Calculated properties

Crystal  Symmetry  Case  Theory  Remark  Volume per atom [A^3/atom]  lab value
wolframite-type nickel tungstate  -  (001) plane strained biaxially by -2%  r2SCAN+rVV10  not the ground state  10.2  unstrained NiWO4 (P2/c): volume 10.65 Å³/atom (diffraction)
In2CoNiSb2  R3m  -0.5% biaxial strain in the (10-10) plane  DFT-r2SCAN  -  19.5  -
In3GaP3Sb  Cm  +3% uniaxial strain along [010]  PET-OMAD-S (machine-learned potential)  -  26.3  -
alpha-cesium fluorosulfite  -  -  r2SCAN+rVV10  -  20.1  -
Zr₆BI₁₂  R-3, No. 148  -  r2SCAN+rVV10  -  32.6  volume 32.05 Å³/atom (diffraction)
Cu₂UO₁₀As₂  C2/m, No. 12  -  DFT-r2SCAN  -  14.1  -
η-Sn₄Au  Ccce, No. 68  -  DFT-r2SCAN  -  25.5  Sn4Au (Aea2): volume 24.84 Å³/atom (diffraction)
Sr₃Bi₂O (strontium bismuth oxide)  Cmcm, No. 63  -  r2SCAN+rVV10  -  30.6  -
NaAuSb (sodium gold antimonide)  F-43m, No. 216  -  DFT-r2SCAN  -  23.8  -
Au₄Tl₄Se₂TeS  Imm2, No. 44  -  DFT-PBEsol  -  28.0  -
Sr4As  Pm-3m  -  r2SCAN+rVV10  -  47.0  -
lithium zinc nitride  F-43m, No. 216  -  DFT (LDA)  -  9.2  volume 9.67 Å³/atom (diffraction)